r2SCAN+rVV10 gives TlAuS (thallium gold sulfide) (Pmma, No. 51) a formation energy per atom of -0.29 eV/atom.

As measured, SrWO4 (I41/a) has a formation enthalpy of -1639 kJ/mol (298 K, Barin's thermochemical tables). LDA gives scheelite strontium tungsten oxide (I4₁/a, No. 88) a formation energy per atom of -3.05 eV/atom.

PBE predicts that Zr₆PtGa₂ intermetallic (P-62m, No. 189) has a formation energy per atom of -0.56 eV/atom.

r2SCAN gives Au₃In intermetallic (P6₃/mmc, No. 194) (spin-unpolarized) a formation energy per atom of -0.13 eV/atom.

As measured, CdS (F-43m) has a formation enthalpy of -147.6 kJ/mol (powder, 298 K, oxide melt drop solution calorimetry). HSE06+D3 gives hawleyite (cadmium monosulfide) a formation energy per atom of -0.74 eV/atom.

r2SCAN gives HfFe4P12 (Im-3) a formation energy per atom of -0.43 eV/atom.

r2SCAN+U predicts that Mn₂CoTeO₆ (R3, No. 146) has a formation energy per atom of -1.62 eV/atom.

r2SCAN predicts that Ag2Fe4S7 (C2) has a formation energy per atom of -0.46 eV/atom.